| formula | space group | system | experimental value | method | remark | result |
|---|---|---|---|---|---|---|
| half-Heusler ScPtSb | - | - | - | r2SCAN | - | shear modulus 60 GPa; Young's modulus 156 GPa |
| vacancy-ordered double perovskite Cs₂SnCl₆ (1 1 0) | - | 14.6 Å slab | - | r2SCAN | - | surface electron affinity 4.29 eV |
| HgMg3S4 | P3m1 | - | - | PBE | doubtful | static permittivity 9.4 |
| Cs2MgGeSe4 | I-42m | - | - | G₀W₀@r2SCAN | - | least direct gap by G0W0 from r2SCAN 3.96 eV; excess of the least direct gap over the band gap by G0W0 from r2SCAN 0.10 eV |
| layered LiCoO2 | R-3m | - | Poisson's ratio = 0.24 (pulse-echo ultrasound), longitudinal speed of sound = 6.961 km/s (polycrystal, 95% dense, ultrasonic pulse-echo), transverse speed of sound = 4.088 km/s (polycrystal, 95% dense, ultrasonic pulse-echo) | PBEsol | - | elastic constant C44 62.98 GPa; Poisson's ratio (Hill average) 0.259; longitudinal speed of sound in a polycrystal 7.420 km/s; transverse speed of sound in a polycrystal 4.230 km/s; elastic Debye temperature 703.0 K |
| SeBr2Cl2 | I-42m | - | - | r2SCAN+rVV10 with independent particles and HSE06's gap | - | electronic permittivity by independent particles 5.51; Abbe number 8.2; spread of the onset of absorption between polarisations 0.00 eV; absorption coefficient at 589 nm 0.00 per μm |
| cubic antiperovskite Mn₃CuN (3 1 0) | - | - | - | r2SCAN | - | surface energy 1.74 J/m² |
| ZrGeO₄ | I4₁/amd | - | - | r2SCAN | - | energy given off in reacting with ice 0.00 eV per molecule |